{"formula": "tetragonal RuCu2O5", "sg": "P4mm, no. 99", "xc": "GW (G0W0 from r²SCAN)", "quasiparticle weight at the valence band maximum": 0.65, "quasiparticle residue at the bottom of the conduction band": 0.63}
{"formula": "monoclinic Hg3O2Cl2", "sg": "P2_1/c, no. 14", "xc": "GW (G0W0 from r²SCAN)", "quasiparticle weight at the valence band maximum": 0.73, "quasiparticle residue at the bottom of the conduction band": 0.78}
{"formula": "tetragonal GaCoTeO6", "sg": "P4_2nm, no. 102", "xc": "GW (G0W0 from r²SCAN)", "quasiparticle weight at the valence band maximum": 0.69, "quasiparticle residue at the bottom of the conduction band": 0.73}
{"formula": "rhombohedral Ag6SrF8", "sg": "R-3, no. 148", "xc": "GW (G0W0 from r²SCAN)", "quasiparticle weight at the valence band maximum": 0.73, "quasiparticle residue at the bottom of the conduction band": 0.80}
{"formula": "rhombohedral Nb3TaLi4O12", "sg": "R3, no. 146", "xc": "GW (G0W0 from r²SCAN)", "quasiparticle weight at the valence band maximum": 0.75, "quasiparticle residue at the bottom of the conduction band": 0.79, "calculated band gap including spin-orbit coupling [eV]": 5.35, "experiment": "LiNb0.75Ta0.25O3 (alloy, R3c): band gap = 4.1 eV (diffuse reflectance)"}
{"formula": "cubic Cu3Tb3Sb4", "sg": "I-43d, no. 220", "xc": "GW (G0W0 from r²SCAN)", "quasiparticle weight at the valence band maximum": 0.77, "quasiparticle residue at the bottom of the conduction band": 0.77}